First-principles data

[r2SCAN] ScHfFeCo [P4mm]: bulk modulus B = 124 GPa
[r2SCAN] LaGaO3 [Imma]: bulk modulus B = 186 GPa; vs experiment: LaGaO3 (Pnma): bulk modulus 165 GPa (second-order Birch-Murnaghan fit to published V-P data)
[r2SCAN] AgSb(SO4)2 [R-3]: bulk modulus B = 42.8 GPa
[r2SCAN+rVV10] monoclinic Ba5SiO4Br6 [C2/c]: bulk modulus B = 35.7 GPa